{"compound": "cubic RuSr2H6", "space_group": "Fm-3m", "method": "mBEEF", "V/N [Å^3/atom]": 12.5, "measured": "volume = 12.19 Å³/atom (diffraction)"}